Simulation summary

When ZrTiO4 (#18) is calculated with DFT-r2SCAN, the bulk modulus is 208 GPa. Experiment gives ZrTiO4 (columbite-type (alpha-PbO2), disordered cations, Pbcn) a bulk modulus of 144 GPa (ceramic, 300 K, high-pressure x-ray diffraction). We ran DFT-r2SCAN on NiPt (#2) and found that its elastic stiffness C44 is 74.0 GPa, its elastic stiffness C55 is 76.5 GPa, its elastic stiffness C66 is 83.2 GPa, its elastic stiffness C14 is -0.5 GPa, its elastic stiffness C15 is -21.2 GPa and its elastic stiffness C16 is -2.3 GPa. When L12 TaRh3 (uniaxial strain ε = -1.2% along [110]) is calculated with DFT-PBEsol, the lowest zone-center optical phonon frequency (negative if imaginary) is 130.9 cm-1. When MgTiNi (#129) is calculated with DFT-r2SCAN, the relative spread of the superconducting gap over the Fermi surface (r2SCAN, with any SOC correction) is 64 %, the London magnetic penetration depth of the defect-free crystal (r2SCAN plus any SOC correction) is 58 nm, the ξ0 (clean limit, r2SCAN + any SOC correction) is 158 nm, the electron–phonon coupling constant times mean square phonon energy (r2SCAN, including any spin–orbit correction) is 253 meV², the α²F-weighted log-average phonon energy from r2SCAN, including any correction for SOC is 17.0 meV and the superconducting thermodynamic critical field Bc at T = 0 K is 28 mT. We ran DFT-HSE06 on a neutral Pb interstitial in Ca2ZrPbO6 (R3) (40-atom cell) and found that its calculated maximum bandgap in the neighbourhood of the Fermi energy is 2.059 eV and its calculated highest occupied to lowest unoccupied eigenvalue gap is 2.059 eV. We ran DFT-r2SCAN on ZnP (P-1) and found that its root-mean-square displacement of Zn along one axis at 0 K is 0.051 Å and its root-mean-square displacement of P along one axis at 0 K is 0.051 Å. When Ru4NiAl4Ge (Cm) is calculated with DFT-r2SCAN, the formation energy is -0.69 eV per atom. When Ag_i migration in Al2O3 (#167) (corundum, q=+1) is calculated with DFT-r2SCAN, the barrier to migration along the (0 0 1) plane is 1.48 eV and the upper bound on the 3D migration barrier is 1.68 eV. When ScTaN2 (R3m) is calculated with DFT-r2SCAN, the Fermi-level DOS including spin-orbit effects is 0.002 per eV per atom and the atomization energy per atom with SOC is 7.03 eV per atom. We ran DFT-HSE06 on MgAl2SiAs4 (#111) and found that its calculated Eg is 1.05 eV. When CaLaIrZn (#38) is calculated with rev-vdW-DF2, the calculated Eg is 0.00 eV. When P at the Se position (P_Se) (6-fold site) in SrCaMnSe3 (#63) (on 1 of 18 sublattice sites) is calculated with PET-OMat-S (machine-learned potential) (remark: not the ground state), the ΔE_sub is 1.53 eV. When Li2Rh3B2 (#55) is calculated with DFT-r2SCAN, the 4d orbital population per Rh atom (occupied states) is 8.3, the normalized first moment of the occupied Rh 4d projected density of states about EF is -3.10 eV, the 2p orbital population per B atom (occupied states) is 2.4 and the normalized first moment of the occupied B 2p projected density of states about EF is -4.42 eV. We ran r²SCAN+U on MnCrGeO6 (#102) (evaluated at temperature T = 600 K) and found that its lattice thermal conductivity along the a axis is 10 W m-1 K-1, its lattice thermal conductivity along the b axis is 10 W m-1 K-1 and its lattice thermal conductivity along the c axis is 12 W m-1 K-1. When an Al-on-Li antisite defect (Al_Li) in spodumene (LiAlSi2O6) is calculated with DFT-HSE06, the (-2/-4) CTL above the VBM is 7.05 eV and the (-2/-4) CTL below the CBM is 0.49 eV. When FrTl5Br6 (#12) is calculated with DFT-HSE06, the calculated smallest direct band-gap energy Eg,dir is 3.39 eV, the calculated Eg^SOC is 3.07 eV and the calculated minimum direct band gap with spin-orbit coupling is 3.12 eV. We ran r²SCAN+U on Li2NiO3 (#12) and found that its average energy of the polar longitudinal-optic modes is 65 meV. When electrons as charge carriers in DyAuPb (#216) is calculated with DFT-HSE06, the 600 K Seebeck coefficient when doped to 1e+18 carriers per cubic centimeter is -29 μV/K, the 600 K Seebeck coefficient when doped to 1e+19 carriers per cubic centimeter is -60 μV/K, the 600 K Seebeck coefficient when doped to 1e+20 carriers per cubic centimeter is -165 μV/K and the 600 K Seebeck coefficient when doped to 1e+21 carriers per cubic centimeter is -60 μV/K. When BiZrO4 (#65) is calculated with DFT-r2SCAN, the electric field gradient (EFG) Vzz at bismuth nuclei is -11.7 ×10²¹ V/m², the quadrupole asymmetry parameter for bismuth is 0.46, the modulus of the bismuth nuclear quadrupole coupling e²Qq/h is 119 MHz, the highest NQR transition frequency for Bi is 19.5 MHz, the electric field gradient (EFG) Vzz at zirconium nuclei is 9.76 ×10²¹ V/m² and the quadrupole asymmetry parameter for zirconium is 0.35. When GeSi7 (#217) is calculated with r²SCAN+rVV10, the total magnetic moment per atom is 0.00 μB per atom. When CoIr5 (Cmmm) is calculated with DFT-r2SCAN, the largest on-site spin moment (sphere-integrated) is 2.03 μ_B. We ran DFT-r2SCAN on CoPt3 (I4/mmm) and found that its G-modulus is 92.8 GPa, its Young modulus is 247 GPa, its ν is 0.33, its D_calc is 18.5 g/cc, its bulk modulus −V(∂P/∂V) is 243 GPa and its Ranganathan–Ostoja-Starzewski anisotropy index is 0.43. When CsKCAs2 (#12) (superlattice period 2 + 2) is calculated with PET-OMAD-S (machine-learned potential), the cell volume per atom is 35.2 A^3/atom. We ran r²SCAN+U and HSE06 on Mg3Cr2O8 (#20) and found that its maximum thickness-shear electromechanical coupling coefficient k² is 1.7 %, its maximum effective transverse piezoelectric coefficient e31,f is 0.44 C/m² and its maximum thin-film energy harvesting figure of merit is 2.0 GPa. When Mg2Mn2S3Se (Cm) (+2% uniaxial strain along [001]) is calculated with SevenNet-0+D3(BJ) (machine-learned potential), the energy relative to the unstrained structure is 1.645 meV per atom and the uniaxial tensile stress (negative in compression) is 1.201 GPa. We ran PET-OMAD-S (machine-learned potential) on In2Ga2N3Sb (#160) and found that its bulk modulus is 94 GPa. When MgHfN2 (#141) is calculated with DFT-r2SCAN, the D_calc is 8.59 g/cc, the formation energy ΔEcp relative to the most competing phases is -158 meV per atom and the atomisation energy per atom is 6.09 eV per atom. We ran DFT-r2SCAN on CeOs2Si2 (#139) and found that its maximum magnetic moment on an individual atom is 0.80 μ_B, its magnetization is 0.13 T, its spin polarization ratio at the Fermi energy (absolute value) is 41 % and its FM stabilisation energy against the most favourable competing order is 17 meV per magnetic atom. When beta-K2Te2 is calculated with r²SCAN and r²SCAN+rVV10, the total (electronic + ionic) dielectric constant is 6.8. We ran r²SCAN + spin-orbit coupling on Cs4Ge(P2S6)2 (C2/c) and found that its valence-band spin-splitting energy is 0.00 meV, its α (VB spin splitting) is 0.00 eV Å, its conduction-band spin splitting is 0.00 meV and its spin-splitting parameter α of the conduction band is 0.00 eV Å. When Rb2SeI4 (I4/mmm) is calculated with r²SCAN+rVV10, the avg. Bader charge (Rb) is 0.83 e, the avg. Bader charge (Se) is 0.08 e and the avg. Bader charge (I) is -0.44 e. We ran DFT (LDA) on PtNO2F6 (#65) (P = 6 GPa) and found that its density of states within about 0.2 eV of the Fermi energy is 0.705 states/eV per atom, its electron spin polarization in an energy window around EF is -42.19 % and its maximum local spin moment is 0.390 μ_B.